DFT results

LDA (VWN) gives Zr2Ag (I4/mmm) (+1.5% biaxial strain in the (001) plane, other dimensions held) a N(E) within ~0.2 eV of E_F of 0.617 states/eV per atom and a mean Fermi speed of 4.092 10⁵ m/s.
r²SCAN predicts that LiRu2Ge2 (Amm2, orthorhombic) has a formation energy per atom of -0.14 eV per atom.
HSE03 predicts that cubic Rb2S (at 2 GPa) has a computed minimum direct band gap of 3.605 eV.
PET-MAD-S 1.6+D3(BJ) (machine-learned potential) predicts that a two-dimensional structure of In2SeS (Cm, monoclinic) (1 layer) has an energy of cleavage of 0.30 J/m2.
r²SCAN gives ScCoInAl4 (P4/mmm) a bulk modulus K of 103 GPa.
r²SCAN gives Lu2CoIn (Fm-3m, cubic) a formation energy per atom of -0.33 eV per atom.
r²SCAN predicts that TiCo2Ir (P4/mmm, tetragonal) has a theoretical density of 11.63 g/cm3, an E_compound − E_competing phases of 77 meV atom⁻¹, a cohesive energy E_c of 5.72 eV per atom and a density of states at the Fermi level of 0.65 per eV per atom.
r²SCAN gives Mn3Ir2Au (P4/mmm, tetragonal) a theoretical density of 14.24 g/cm3, a cohesive energy E_c of 4.99 eV per atom and a density of states at the Fermi level of 0.414 per eV per atom.
GGA-PBEsol predicts that hexagonal WC (+3% biaxial strain in the (0001) plane) has a N(E) within ~0.2 eV of E_F of 0.171 states/eV per atom, a mean Fermi speed of 5.073 10⁵ m/s, a direction-averaged Drude plasma frequency of 3.376 eV, a Drude ħω_p (ab-plane component) of 3.644 eV, a free-carrier plasma energy in the c direction of 2.765 eV and a ρ_0λ averaged over transport directions of 23.10 10⁻¹⁶ Ω m².
r2SCAN+rVV10 gives CsPbI3 (Cmcm, orthorhombic) a volume per atom of 44.9 Å3/atom. In experiments on CsPbI3 (Pnma), the volume is 44.51 Å³/atom (295 K, diffraction).
GGA-PBE predicts that GdS2 (P4/nmm, tetragonal) has a maximum local magnetic moment of 6.89 μ_B, a magnetisation μ_0M of 0.00 T, an abs(P(E_F)) of 0.0 % and a magnetic energy difference ΔE = E_other − E_FM (lowest-energy other order) of -1 meV per magnetic atom.
PBE+D3 predicts that CaF2 (Fm-3m) (+0.5% uniaxial strain along [001]) has a strain-induced change in total energy of 0.148 meV atom⁻¹ and a uniaxial stress σ (positive in tension) of 0.683 GPa.
DFT-LDA gives V3PdCu3Zn (P4mm, tetragonal) a N(E) within ~0.2 eV of E_F of 0.642 states/eV per atom.
r²SCAN predicts that Sr2RhH5 (P4/nmm, tetragonal) has a magnetic moment of 0.00 Bohr magnetons per atom.
GGA-PBEsol gives zincblende AlP (F-43m, cubic) (-4.5% biaxial strain in the (001) plane) a longitudinal wave speed c_L in a polycrystal of 8.078 km/s, a polycrystalline shear wave velocity of 4.165 km/s and a Debye temperature Θ_D from the average sound velocity of 516.2 K. Experimentally, unstrained AlP (F-43m) has a Debye temperature of 687 K (300 K).
r²SCAN gives Bi2O2Se (I4/mmm, tetragonal) a formation energy per atom of -1.05 eV per atom. When Bi2O2Se (I4/mmm) is measured, the formation enthalpy is -437.7 kJ/mol (298 K, temperature dependence of measured decomposition pressure).
r2SCAN+rVV10 gives Zn2Fe(CN)6 (P-31m) a formation energy per atom of 0.13 eV per atom. In experiments on Zn2Fe(CN)6 (phase not stated), the formation enthalpy is 49.4 kcal/mol (298 K).
GGA-PBEsol gives B1 BaS a CBM effective mass of 0.42 m_0.
HSE gives ThZnAsN (P4/nmm) a formation energy per atom of -1.26 eV per atom.
r²SCAN gives LiMgPd (P4/nmm, tetragonal) a solar-weighted absorptance of a planar surface of 25 %, a localized surface plasmon resonance quality factor −ε_1/ε_2 at 800 nm of 1.07, a reflectivity at 800 nm of 78 %, a T_vis (daylight, 10 nm thick film) of 41 %, a reflectivity difference ΔR between polarisations at λ = 800 nm of 14 points and a ratio of the two largest principal plasma energies (smaller/larger) of 1.
HSE predicts that substitutional Cu on the Mn site (Cu_{Mn}) in cubic perovskite KMnF3 (25% Cu) (remark: not the ground state) has a computed widest band gap in the vicinity of the Fermi level of 3.195 eV, a computed gap between the highest occupied and lowest unoccupied levels of 0.000 eV, a M_tot per cell of 14 μ_B and a maximum local spin moment of 4.555 μ_B.
GFN1-xTB (tight binding) predicts that α-Sn (Fd-3m) (+2.4% biaxial strain in the (111) plane) has a strain-induced change in total energy of 12.71 meV atom⁻¹ and an average of the two in-plane principal stresses (tension taken as positive) of 2.397 GPa.
revPBE gives AlAs (+1.6% uniaxial strain along [001]) a volume per atom of 24.0 Å3/atom. Measurements on unstrained AlAs (F-43m) find a volume of 22.67 Å³/atom (diffraction).
GGA-PBEsol predicts that CsCl-type AuZn has a volume per atom of 15.2 Å3/atom. Measurements on it find a volume of 15.48 Å³/atom (diffraction).
r2SCAN+D3(BJ) gives HfTiSe2TeS (P3m1) (1 + 1 superlattice) a formation energy per atom of -1.40 eV per atom.
PBEsol+U+V gives CuMnO3 (P-1, triclinic) (element: Mn) an average linear-response Hubbard U of 7.49 eV, an average metal–ligand intersite Hubbard V from linear response of 1.17 eV and a d character of the VBM (PBEsol+U+V) of 10 %.
PET-MAD-S 1.6 (machine-learned potential) gives MgTe (F-43m, cubic) a mean κ_lat (T = 300 K) of 17.04 W/m·K and a Tr(κ_L)/3 at 300 K with zero isotopic mass variance of 17.91 W/m·K.
HSE gives Li5AlO4 (P-4m2, tetragonal) a computed minimum direct band gap of 6.87 eV.
GGA-PBEsol gives Mg2PdAl (P63/mmc) a magnetic moment of 0.00 Bohr magnetons per atom.
r²SCAN predicts that Tl2AgSbSe4 (R3m, rhombohedral) has a theoretical density of 7.66 g/cm3, an E_compound − E_competing phases of 29 meV atom⁻¹, a cohesive energy E_c of 2.76 eV per atom and a density of states at the Fermi level of 0.17 per eV per atom.
r²SCAN gives Mg5Hg3Ga2 (P4/mmm) a volume per atom of 19.8 Å3/atom.
PET-OMat-S (machine-learned potential) predicts that RhPtRuAl3 (P4mm, tetragonal) has a lowest ω_opt(Γ) (< 0 if imaginary) of 87.88 cm-1.